Calculated properties

r2SCAN+rVV10 predicts that Na3In4Te8 [No. 89] has a highest Γ-point phonon frequency without LO–TO splitting of 193 1/cm, a min. optical phonon freq. of 34 1/cm and a frequency ω for in-phase motion of sodium and its periodic copies of 90 1/cm.
Measurements on SiC (6H, P63mc) find a thermal conductivity of 4.9 W/(cm K) (293 K, doping 1e17 cm-3). Measurements on unstrained SiC (6H, P63mc) find a thermal conductivity of 490 W/(m K) (single crystal, in the basal plane, 300 K, high purity) and a thermal conductivity of 273 W/(m K) (single crystal, along c, 300 K, semi-insulating). GGA-PBEsol gives 6H-SiC ((11-20) plane strained biaxially by +0.8%) a softest optical mode frequency at q = 0 (negative if unstable) of 138.6 1/cm, a lattice thermal conductivity at 300 K, averaged over x, y and z of 332.2 W/(m·K), a lattice thermal conductivity perpendicular to the c axis at 300 K of 379.3 W/(m·K), a lattice thermal conductivity κL along c at 300 K of 237.9 W/(m·K) and an average lattice thermal conductivity of the isotopically pure crystal at 300 K of 371.6 W/(m·K).
DD-r2SCANH with spin-orbit coupling predicts that LaAcO2Te [No. 107] has a DD-r²SCANH direct–fundamental gap difference Eg,dir − Eg of 0.10 eV.
phonons alone in r2SCAN, at 300 K gives Li5TiB4 [R-3m] an electronic mean free path ℓ at T = 300 K calculated with r²SCAN of 17.3 nm.
r²SCAN predicts that CaIr2P2 [No. 152] has a crystal density of 9.07 g/cc.
r²SCAN predicts that BaPbTi2O6 [No. 99] has a crystal density of 6.85 g/cc, an energy relative to competing phases of 6 meV per atom and an E_coh per atom of 6.10 eV atom⁻¹.
GGA-PBE predicts that Mo4CrB14 [No. 166] has a mean atomic volume of 8.4 Å^3/atom.
r2SCAN+U predicts that CrAsO4 [No. 65] has a crystal density of 5.55 g/cc and an energy relative to competing phases of -43 meV per atom.
GGA-PBE predicts that SrPt2As2 [No. 129] has a bulk elastic modulus of 100 GPa.
r2SCANh gives LuO(OH) [No. 62] a mean atomic volume of 10.2 Å^3/atom.
When Nb2CAs (P63/mmc) is measured, the bulk modulus is 224 GPa (295 K, synchrotron X-ray diffraction in a diamond anvil cell to 41 GPa). r²SCAN gives Nb2CAs MAX phase [No. 194] a bulk elastic modulus of 216 GPa.
GGA-PBEsol predicts that GeSiN2O [No. 8] ((001) plane strained biaxially by +2%) has a calculated Eg^dir of 3.324 eV.